[DFT (r2SCAN)] Bi2Pd2Sr (I4/mmm): formation energy from the elements = -0.59 eV per atom
[a learned potential, on a structure that the potential relaxed and DFT didn't] GaCu2Li2Si (P3m1): volume of the MLFF-optimized structure without DFT optimization = 12.73 A^3/atom, MLIP formation energy (MLIP-relaxed structure, no DFT relaxation) = -0.143 eV per atom, energy relative to competing phases from a machine-learning potential, on a geometry optimized with the potential but not with DFT = 97 meV/atom
[DFT (r2SCAN)] ZnNi4P3 (Pm): ρ = 6.72 g/cm3, atomisation energy per atom = 4.19 eV per atom, Fermi-level density of states = 0.39 per eV per atom
[DFT (PBE)] Hg2Ho (P6/mmm): V/N = 24.1 A^3/atom [lab value: volume 23.07 Å³/atom (diffraction)]